{"compound": "RbLiNpTe3", "space_group": "Cmcm, No. 63", "method": "r2SCAN+rVV10 shifted to the HSE06 gap", "index of refraction along a at a wavelength of 589 nm": 3.08, "RI at 589 nm (along b)": 2.61, "n_c(589 nm)": 2.92}
{"compound": "KNaPt(CN)4·3H2O", "space_group": "Cc, No. 9", "method": "r2SCAN+rVV10", "stiffness coefficient c11 [GPa]": 46.5, "stiffness coefficient c12 [GPa]": 21.4, "stiffness coefficient c13 [GPa]": 21.7, "stiffness coefficient c22 [GPa]": 43.1, "stiffness coefficient c23 [GPa]": 18.9, "stiffness coefficient c33 [GPa]": 37.9}
{"compound": "HfZrSnC", "space_group": "P-6m2", "method": "PET-OMAD-S (machine-learned potential)", "lowest optical phonon frequency at Γ (imaginary shown as negative) [cm⁻¹]": 54.20}
{"compound": "FeGeP6", "space_group": "C2/m", "method": "DFT (r2SCAN)", "stiffness coefficient c46 [GPa]": -6.8}
{"compound": "LaNi2Ga5", "space_group": "Immm", "method": "DFT (r2SCAN)", "λ_e-ph": 0.35, "partial λ of the lowest three phonon branches relative to λ_tot [%]": 27, "superconducting critical temperature T_c [K]": 0.00, "anisotropic T_c [K]": 0.00, "renormalized Sommerfeld coefficient γ_0(1 + λ_ep) [mJ/(K² mol of formula units)]": 8.0, "D(E_F) including both spins [per eV per atom]": 0.31}
{"compound": "Ca5Pt2", "space_group": "C2/c, No. 15", "method": "DFT (r2SCAN)", "formation energy from the elements [eV/atom]": -0.7}
{"compound": "Sr4GeS5", "space_group": "I4/mmm, No. 139", "method": "DFT-PBEsol", "bulk elastic modulus [GPa]": 56}
{"compound": "Sr3Mg", "space_group": "P4/mmm, No. 123", "method": "DFT (r2SCAN)", "EFG V_zz (Mg) [×10²¹ V/m²]": 0.20, "Mg quadrupolar asymmetry parameter η_Q": 0.00, "Mg quadrupolar coupling magnitude [MHz]": 0.947, "highest zero-field quadrupole resonance frequency of the Mg nuclei [MHz]": 0.284}
{"compound": "tetragonal YC2", "system": "vacancy-mediated Y self-diffusion, path: the easiest", "method": "r2SCAN on a learned potential's paths", "migration energy ΔE_m [eV]": 1.57}
{"compound": "ScCo2Ga3", "space_group": "P6/mmm, No. 191", "method": "DFT (r2SCAN)", "3d-projected local density of states at the Fermi level per eV per scandium atom": 0.68, "3d-projected local density of states at the Fermi level per eV per cobalt atom": 1.19, "4s-projected local density of states at the Fermi level per eV per gallium atom": 0.011, "4p-projected local density of states at the Fermi level per eV per gallium atom": 0.21}
{"compound": "Lu4Ir7Ge6", "space_group": "Im-3m, No. 229", "method": "PBEsol with spin–orbit coupling", "λ_e-ph": 0.25, "partial λ of the lowest three phonon branches relative to λ_tot [%]": 6, "superconducting critical temperature T_c [K]": 0.00, "anisotropic T_c [K]": 0.00, "renormalized Sommerfeld coefficient γ_0(1 + λ_ep) [mJ/(K² mol of formula units)]": 19, "D(E_F) including both spins [per eV per atom]": 0.37}
{"compound": "BaB6(111)", "space_group": "Pm-3m, No. 221", "method": "DFT (r2SCAN)", "work function [eV]": 3.8, "measured": "BaB6 (Pm-3m): work function 3.45 eV (Richardson work function, thermionic emission)"}
{"compound": "Sr2TiRuO6", "space_group": "P4/mmm, No. 123", "method": "DFT (r2SCAN)", "formation energy from the elements [eV/atom]": -2.8}
{"compound": "Hf4FeCuP2", "space_group": "Pm, No. 6", "method": "DFT (r2SCAN)", "remark": "metallic, and in good metals electrons carry most of the heat", "Pugh's ratio B/G": 1.68, "v_l [km s⁻¹]": 5.01, "transverse speed of sound [km s⁻¹]": 2.89, "average elastic wave velocity v_m [km s⁻¹]": 3.21, "θ_D [K]": 376, "κ_ph,min [W m⁻¹ K⁻¹]": 0.93}
{"compound": "In3GaAs4", "space_group": "P-43m, No. 215", "system": "constrained to the In3GaSb4 lattice", "method": "hybrid DFT (HSE06)", "calculated VBM–CBM gap [eV]": 0.0, "measured": "unstrained In0.75Ga0.25As (alloy, F-43m): band gap 0.57 eV (12 K, band-to-band photoluminescence peak)"}
{"compound": "CuAl2O4", "space_group": "Fd-3m, No. 227", "method": "WC", "total magnetic moment per atom [μ_B/atom]": 0.1}
{"compound": "CrNiAs2(010)", "space_group": "Pnnm, No. 58", "system": "2 As termination above Cr2Ni2, 2 As, 2 As and Cr2Ni", "method": "DFT (r2SCAN)", "work function [eV]": 5.0}
{"compound": "Sr4IrZn", "space_group": "C2/c, No. 15", "method": "DFT (r2SCAN)", "mean atomic volume [A^3/atom]": 35}
{"compound": "Ca2Ni3B6", "space_group": "Cmmm", "method": "DFT (r2SCAN)", "nearest-neighbour B–B distance [Å]": 1.72, "NN Ni–B separation [Å]": 2.13, "NN Ca–B separation [Å]": 2.73}
{"compound": "Zr2PdN", "space_group": "Cmcm", "method": "DFT (r2SCAN)", "width of the energy range where the principal components of Re ε differ in sign [eV]": 0.00, "absorptive part ε_2 of the interband dielectric function averaged from 800 to 2500 nm": 28}
{"compound": "ZrFe3Co3Ga6", "space_group": "P-1", "method": "DFT (r2SCAN)", "total magnetic moment per atom [μ_B/atom]": 0.0}
{"compound": "ScGeSbTe4", "space_group": "Pnma", "system": "temperature: 900, bands: hse06, doping: 19", "method": "Boltzmann transport at a constant relaxation time (r2SCAN's bands fitted to HSE06's, with spin-orbit coupling)", "S (n_e = 10¹⁹ cm⁻³, T = 900 K, constant τ) [uV/K]": -408, "m*_cond (10¹⁹ electrons/cm³, 900 K) [m_e]": 0.34, "N_v*K* (n-type, 10¹⁹ cm⁻³, 900 K)": 9.3, "n-type PF_max (900 K, τ = 10 fs) [μW/(cm K²)]": 115.3, "peak thermoelectric power factor (PF) for electrons along the most favorable axis at 900 K with a constant relaxation time of 10 fs [μW/(cm K²)]": 190.2, "thermoelectric power factor (PF) anisotropy ratio, best/worst axis, with electron doping optimized for the best axis (T = 900 K)": 11.0}
{"compound": "LiMoOsAl", "space_group": "F-43m, No. 216", "method": "DFT (r2SCAN)", "lowest optical phonon frequency at Γ (imaginary shown as negative) [cm⁻¹]": 184.8}
{"compound": "BaGd2NiO5", "space_group": "Immm, No. 71", "method": "r2SCAN+U", "average Bader volume per Ba atom [Å^3]": 23.4, "average Bader volume per Gd atom [Å^3]": 14.4, "average Bader volume per Ni atom [Å^3]": 8.6, "average Bader volume per O atom [Å^3]": 13.2}